Experimental results

[experimental] CuMn2O4 (spinel, Fd-3m, 56 atoms per cell): unit cell volume = 567.7 Å³
[experimental] LiZnP (F-43m, Z = 4, diffraction): unit cell volume = 193 Å³
[experimental] LaPO4 (hexagonal, P6222, Z = 3): unit cell volume = 282.9 Å³
[experimental] K2CuF4 (K2NiF4 type, I4/mmm, Z = 2, single crystal, X-ray diffraction): unit cell volume = 218.9 Å³
[experimental] MnAlCu2 (Fm-3m, 16 atoms per cell): unit cell volume = 210.5 Å³
[experimental] C16H8S3 (P212121, Z = 4, 173 K, diffraction): unit cell volume = 1228 Å³
[experimental] PtTe (R-3m, hexagonal axes, Z = 6, 295 K, powder X-ray diffraction): unit cell volume = 268.8 Å³
[experimental] CaO (fcc, Fm-3m, 8 atoms per cell, 298 K): unit cell volume = 111.3 Å³
[experimental] Pu2Co (P-62m, 9 atoms per cell, X-ray diffraction): unit cell volume = 190.1 Å³
[experimental] Os (hcp, P63/mmc, 2 atoms per cell, 298 K): unit cell volume = 27.94 Å³
[experimental] YBr3 (BiI3 type, R-3, hexagonal axes, Z = 6): unit cell volume = 829.4 Å³
[experimental] C12H36AgBiI12N4 (P-1, Z = 1, 100 K, diffraction): unit cell volume = 981.8 Å³
[experimental] InI (Cmcm, Z = 4, diffraction): unit cell volume = 297.6 Å³
[experimental] FeCl2 (R-3m, hexagonal axes, Z = 3, diffraction): unit cell volume = 197.1 Å³
[experimental] Al2Ca (C15 Laves, Fd-3m, 24 atoms per cell): unit cell volume = 515.8 Å³
[experimental] Ca (α cF4, Fm-3m, 4 atoms per cell): unit cell volume = 174 Å³
[experimental] K2Cr2AsHO10 (P32, 48 atoms per cell, 294 K, diffraction): unit cell volume = 749.8 Å³
[experimental] PtCoO2 (delafossite, R-3m, hexagonal axes, 12 atoms per cell, hexagonal setting, powder XRD): unit cell volume = 122.9 Å³
[experimental] SrP2H4O4 (C2/c, Z = 4, 293 K, diffraction): unit cell volume = 549.4 Å³
[experimental] Ni3B7IO13 (F-43c, 192 atoms per cell, diffraction): unit cell volume = 1735 Å³
[experimental] Sc2O3 (bixbyite, Ia-3, Z = 16): unit cell volume = 954.8 Å³
[experimental] GdGeAu (P63mc, Z = 2, single crystal, 295 K, single-crystal X-ray diffraction): unit cell volume = 126 Å³
[experimental] C6H4Br5Mo2S4 (R-3, hexagonal axes, 189 atoms per cell, 300 K, diffraction): unit cell volume = 3685 Å³
[experimental] KAuS2O8 (C2/c, 48 atoms per cell, diffraction): unit cell volume = 665.7 Å³